Calculated properties

| Formula | Space group | Case | Method | Remark | Result | experiment |
|---|---|---|---|---|---|---|
| monoclinic Sr4IrGa | C2/c | - | DFT-r2SCAN | - | mean atoms-in-molecules (AIM) basin volume for Sr 25.1 Å^3; mean atoms-in-molecules (AIM) basin volume for Ir 38.3 Å^3; mean atoms-in-molecules (AIM) basin volume for Ga 65.1 Å^3 | - |
| rhombohedral Zr4PbC3 | R-3m | - | the RPA on the bulk modulus (on r2SCAN's orbitals) | - | RPA bulk modulus 163 GPa | - |
| tetragonal Ni8In2P | P4/mmm | - | DFT-r2SCAN | - | unscreened plasma energy of the conduction electrons 2.77 eV; minimum unscreened ħω_p over polarizations 2.33 eV; lowest plasmon frequency 16.15 eV; plasmonic quality factor −ε1/ε2 at 633 nm 0.51; percentage of solar radiation absorbed by an opaque slab 36 %; luminous transmittance of a 10 nm thick film 27 % | - |
| tetragonal CoPtNi3Al3 | P4mm | neutral vacancy on the Co sublattice (V(Co)), 32-atom supercell, elemental reference states | optB88-vdW | doubtful: it includes the strain energy of another functional's geometry | defect formation enthalpy ΔHf 1.0 eV | - |
| Ce2Te7O17Cl2 | P2/c | - | DFT-r2SCAN | - | energy above the convex hull 0.0 meV per atom; cohesive energy (E_coh) 4.29 eV per atom; ρ 5.09 g cm⁻³; heat of formation with spin-orbit effects included -1.611 eV per atom | - |
| BP (111)B [F-43m] on top of GaSe (0001) [P63/mmc] | - | - | r2SCAN+rVV10 with HSE06 band edges | - | barrier height for holes going from the film to the substrate -0.41 eV; barrier height for electrons going from the substrate to the film -0.25 eV | - |
| monoclinic Fe7Sn8 | P2/m | - | DFT-r2SCAN | - | bulk resistivity times mean free path along the axis where the product is largest 36.2 ×10⁻¹⁶ Ω m²; charge-current spin polarization Pj 65 % | - |
| orthorhombic CsBaVO4 | P212121 | - | DFT-r2SCAN | - | mean atomic volume 18 Å^3/atom | - |
| hexagonal LaPd3Ni2 | P6/mmm | - | DFT-HSE06 | doubtful: it includes the strain energy of another functional's geometry | formation energy from the elements -0.5 eV per atom | - |
| trigonal NiPtGeO6 | P-31c | - | r2SCAN+U | - | modulus of the Ni atomic spin moment with SO coupling 1.77 Bohr magnetons; modulus of the Pt atomic spin moment with SO coupling 0.32 Bohr magnetons; modulus of the O atomic spin moment with SO coupling 0.26 Bohr magnetons; total ms (with SOC) 3.87 μB per formula unit | - |
| VTc (110) [Pm-3m] on a Si2N2O (110) [Cmc21] substrate | - | - | r2SCAN+rVV10 with HSE06 band edges | this method failed a lab check: a barrier's change between two metals on one substrate | n-type Schottky barrier 3.82 eV; p-type Schottky barrier 2.83 eV | - |
| tetragonal Rh2NbSn | I4/mmm | - | DFT-r2SCAN | - | mean atoms-in-molecules (AIM) charge on Rh -0.78 e; mean atoms-in-molecules (AIM) charge on Nb 1.26 e; mean atoms-in-molecules (AIM) charge on Sn 0.29 e | - |
| rhombohedral Ca2PuBr6 | R-3 | - | r2SCAN+rVV10 | - | saturation magnetic polarisation Js 0.22 T | - |
| monoclinic Bi2(SeO3)2(SeO4) | C2/c | vacancy on the Se sublattice (V(Se)), 8f (0.13, 0.43, 0.47), at equilibrium with the competing phases the host would decompose into | r2SCAN with HSE06 band edges | further charges may be stable | E_form at the VBM (q = +2) 0.75 eV; E_form at the VBM (q = +1) 1.14 eV; E_form at the VBM (q = -1) 5.13 eV; E_form at the VBM (q = -2) 7.04 eV | - |
| tetragonal Sr2Au4Ga3Ge | P-4m2 | - | DFT-r2SCAN | - | DOS at the Fermi level 0.38 per eV per atom | - |
| amorphous Bi55Pb27Si18 oxide | - | - | r2SCAN with HSE06's shift | a learned potential made the glass | calculated Tauc-plot optical bandgap 3.355 eV; refractive index (633 nm) 2.224 | - |
| monoclinic Pd2Cu3 | C2/m | - | AM05 | - | formation energy from the elements -0.1 eV per atom | - |
| orthorhombic SrSnOTe | Pnma | 119Sn Mössbauer spectroscopy | r2SCAN+rVV10 | - | isomer shift (IS) at the Sn site relative to CaSnO3 or SnO2 2.93 mm/s; quadrupole splitting (QS) at the Sn site 2.20 mm/s; Vzz at the Sn nucleus -26.5 ×10²¹ V/m²; (Vxx − Vyy)/Vzz at the Sn site 0.04 | - |
| tetragonal ScNbCoRu | P4mm | - | DFT-r2SCAN | - | interband contribution to ε2 at 0.5 eV 36; interband contribution to ε2 at 0.75 eV 13; interband contribution to ε2 at 1 eV 13; interband contribution to ε2 at 1.25 eV 20; interband contribution to ε2 at 1.5 eV 23; interband contribution to ε2 at 2 eV 22 | - |
| orthorhombic Hf6CoRu5 | Immm | - | DFT-r2SCAN | - | modulus of the Co atomic spin moment with SO coupling 1.52 Bohr magnetons | - |
| Mg2Pd3Cu | P-3m1 | (0001) surface, ending in Mg over Pd | DFT-r2SCAN | - | electron work function 3.2 eV | - |
| orthorhombic ScAg3 | Pmmn | - | DFT-r2SCAN | - | plasma frequency along the a axis 4.7 eV; Drude plasma frequency along b 5.1 eV; ħω_p,c 3.7 eV | - |
| junction between AlxGa1−xN (x = 0.125) and GaN, coherently strained to (0001)-oriented ZnO | - | - | HSE06 with spin–orbit coupling | - | barrier height for electrons going from the first layer to the second layer -0.139 eV; calculated energy gap of the first layer 3.247 eV; calculated energy gap of the second layer 3.036 eV | - |
| tetragonal Be2TeS | I-42d | - | DFT-HSE06 | - | calculated Eg 3.0 eV | - |
| Sr2NiN2 | I4/mmm | - | DFT-HSE06 | - | high-frequency relative permittivity 5.52; optical refractive index 2.35; Δn 0.424; reflectivity below the band gap 0.162; electronic polarizability volume 13.0 Å³ per formula unit | - |
| rhombohedral NiTiF6 | R-3 | at a temperature of 300 K | r2SCAN+U | - | a-axis lattice thermal conductivity 5.4 W/m-K; b-direction phonon thermal conductivity kph 5.4 W/m-K; κL along c 8.0 W/m-K | - |
| PdCrO2 delafossite | - | - | DFT-HSE06 | - | highest Cr on-site moment magnitude within atom-centered spheres 2.43 Bohr magnetons | ordered moment 2.2 μB (for Cr, at 2 K, by neutron diffraction, on a single crystal) |
| monoclinic indium orthoniobate | - | - | DFT (LDA) | - | mean atomic volume 12 Å^3/atom | volume 11.96 Å³/atom (diffraction) |
| tetragonal BaGe2P2 | P42mc | - | r2SCAN+rVV10 | - | shear modulus G 36 GPa; E 89 GPa | - |
| HfW3C2N2 | R-3m | - | DFT-HSE06 | - | calculated Eg 0.0 eV | - |
| tetragonal K2TlCuCl5 | P4/mmm | - | r2SCAN+rVV10 | - | formation energy from the elements -1.5 eV per atom | - |
| tetragonal W5Mo4 | I4/mmm | (100) biaxial strain, ε = -2% | HISS | - | mean atomic volume 15 Å^3/atom | - |